Compound  Space group  System  experiment  Functional  Remark  Result
rhombohedral K4HgAs2  R-3m  -  -  r2SCAN+rVV10  -  distance between the nearest mercury and arsenic atoms 2.48 Å; distance between the nearest potassium and arsenic atoms 3.27 Å
monoclinic PdPtSe4  C2/m  -  -  r2SCAN+rVV10  -  volume-normalized absorption cross section of a small nanosphere in water (400–700 nm) 13 μm²/μm³; volume-normalized absorption cross section of a small nanosphere in water (700–1350 nm) 4.3 μm²/μm³
tetragonal MgInAlTe4  I-4  Cr-for-Mg substitution (Cr_Mg)  -  r2SCAN+rVV10 with HSE06 band edges  -  (0/1+) charge transition level above the VBM 0.50 eV; (0/1+) charge transition level below the CBM 1.68 eV; (1−/0) charge transition level above the VBM 1.42 eV; (1−/0) charge transition level below the CBM 0.76 eV
LaPd0.75Ni0.25Ge2  Cmcm  random alloy  -  r²SCAN  -  formation energy from the elements -0.87 eV per atom
tetragonal Nb2Ti2GeSi  P4mm  -  -  BEEF-vdW  -  lowest zone-center optical phonon frequency (negative if imaginary) 105.8 cm^-1
hexagonal Ba3Rh(CN)3  P6_3/m  (11-20)-oriented surface, terminated by N (out of BaN), with Ba, CN, Ba (out of BaN) and BaCN beneath, from the bulk band edges  -  HSE  -  conduction band minimum below the vacuum level 1.06 eV
B3 ZnO  -  hole-type charge carriers  -  HSE06+SOC  -  Seebeck coefficient at room temperature and a carrier concentration of 1e+18 cm⁻³ 665 μV/K; Seebeck coefficient at room temperature and a carrier concentration of 1e+19 cm⁻³ 467 μV/K; Seebeck coefficient at room temperature and a carrier concentration of 1e+20 cm⁻³ 273 μV/K; Seebeck coefficient at room temperature and a carrier concentration of 1e+21 cm⁻³ 105 μV/K
cubic VCrIrAl  F-43m  -  -  r²SCAN  -  real permittivity ε′ at 633 nm 21; dielectric loss factor ε″ at 633 nm wavelength 21
triclinic BaSr2Si3O9  P-1  evaluated at temperature T = 600 K  -  r²SCAN  -  phonon frequency below which 50% of the heat is carried 50 cm^-1; phonon frequency below which 90% of the heat is carried 362 cm^-1
monoclinic SrB2Se4  Cc  -  -  r²SCAN  signs depend on the cell's orientation  e31 0.24 C/m2; e32 -0.08 C/m2; e33 0.55 C/m2; e35 -0.09 C/m2
CoSnSb  Pmn21  -  -  r²SCAN  -  main component Vzz of the EFG tensor at Co 7.00 ×10²¹ V/m²; Co quadrupolar asymmetry parameter ηQ 0.53; abs(CQ) for Co 71.1 MHz; frequency of the uppermost Co NQR line 14.8 MHz; main component Vzz of the EFG tensor at Sn -20.7 ×10²¹ V/m²; Sn quadrupolar asymmetry parameter ηQ 0.21
SmMoO4Cl  C2/m  -  -  r²SCAN  4f levels left out  energy above the ground-state hull 0.0 meV per atom; density 4.53 g/cm3
double perovskite Ca2MgWO6  -  evaluated at temperature T = 600 K  -  r²SCAN  -  percentage ratio of third-order to harmonic forces under classical thermal sampling 21; Γ_4ph as a percentage of Γ_total for heat-carrying phonons 12; percentage of κ_lat carried by phonon coherences 26
Y3Pd2Al7  R-3m  -  -  r²SCAN  -  volume-normalized absorption cross section of a small nanosphere in water (400–700 nm) 13 μm²/μm³; volume-normalized absorption cross section of a small nanosphere in water (700–1350 nm) 7.4 μm²/μm³
tetragonal Be2PoTe  I-42d  (112)-oriented surface  -  r2SCAN+rVV10  -  surface energy per unit area 0.67 J/m^2
orthorhombic Zr3Mg  Pmmm  -  -  GGA-PBEsol  -  cell volume per atom 21.8 Å³ per atom
Zn2(O2)F4  C2/m  -  -  r2SCAN+rVV10  -  hole mass along the a-axis 5.2 m₀; hole effective mass along [010] 15 m₀
trigonal Co2Al4O9  P-3c1  -  -  HSE  -  calculated min. direct gap 4.62 eV
La2PtPdP2  P-6m2  -1% biaxial strain in the (0001) plane  -  HSE  -  lowest zone-center optical phonon frequency (negative if imaginary) 64.63 cm^-1
hexagonal ScCu3Ga2  P6_3/mmc  -  -  r²SCAN  -  elastic shear modulus 55.0 GPa; modulus of elasticity 143 GPa; Poisson ratio (ν) 0.30; density 7.20 g/cm3; bulk modulus 117 GPa; universal elastic anisotropy index 0.08
tetragonal La2Ir3PdSb4  P-4m2  -  -  r²SCAN  -  density 10.8 g/cm3
cubic NiO  Fm-3m  r2SCAN+U relaxed structure  band gap 3.8 eV (rocksalt, reflectance)  r2SCANh  -  calculated electronic band gap 4.01 eV
rhombohedral ZrNb5N6  R32  neutral Nb-site vacancy (V_Nb) (site 2 of 2), 48-site supercell  -  PBEsol+DMFT  -  largest lasting magnetic moment of any d shell in the paramagnetic regime 0.088 Bohr magnetons; largest instantaneous d-electron local moment 1.574 Bohr magnetons
trigonal Ba3Fe2InO8  P-3m1  -  -  r2SCAN+U  -  indium 5p occupation number per atom 0.7; indium 5p band centre (filled states only, valence band top at zero) -4.12 eV; oxygen 2p occupation number per atom 5.2; oxygen 2p band centre (filled states only, valence band top at zero) -2.29 eV
orthorhombic Rb3Au2I  Immm  -  -  GGA-PBEsol  -  calculated electronic band gap 2.77 eV
tetragonal LaBiO2I2  P4mm  -  -  r2SCAN+D3(BJ)  -  density 6.873 g/cm3; average distance from each atom to its closest neighbor 2.716 Å; lattice parameter a 4.077 Å; c-axis lattice parameter 9.208 Å; average nearest-neighbor distance at the 4-coordinate La site 2.380 Å
Cd4AsTe2I  I-42m  -  -  r2SCAN+rVV10  -  distance between the nearest cadmium and arsenic atoms 2.56 Å; distance between the nearest cadmium and tellurium atoms 2.82 Å; distance between the nearest cadmium and iodine atoms 3.06 Å
AlGaAs (Al content 18.75%)/In0.125Al0.75Ga0.125As heterojunction on a (001) Al0.1875Ga0.8125As substrate  -  -  -  HSE06+SOC  -  conduction band offset of the second layer with respect to the first layer 0.086 eV; valence band offset of the first layer with respect to the second layer 0.254 eV; calculated bandgap of the first layer 1.532 eV; calculated bandgap of the second layer 1.872 eV
rhombohedral Ti3Nb2Al2  R-3m  (0001)-oriented surface, 13.3 Å thick film  -  GGA-PBEsol  -  surface energy per unit area 2.65 J/m^2
orthorhombic La3BiO7  Cmcm  -  -  r²SCAN  -  electron Fröhlich coupling constant 2.76; binding energy of the electron polaron 142 meV; electron polaron effective mass 1.3 m₀; αh 4.74; hole-polaron binding energy Eb 257 meV; mean longitudinal optical phonon energy 50 meV
tetragonal BaCuTeF  P4/nmm  -  band gap 2.3 eV (298 K, bulk sample)  MS2  -  calculated min. direct gap 0.89 eV
orthorhombic BaSnS3  Pnma  -  a = 8.53, b = 3.93, c = 14.52 Å (on the paper's own axes); BaSnS3 (monoclinic): density 4.14 g/cm³ (experimental)  HSE  -  lattice parameter a 8.596 Å; lattice parameter b 3.940 Å; c-axis lattice parameter 14.60 Å; density 4.734 g/cm3; average distance from each atom to its closest neighbor 2.649 Å; minimum atomic pair distance r_min 2.445 Å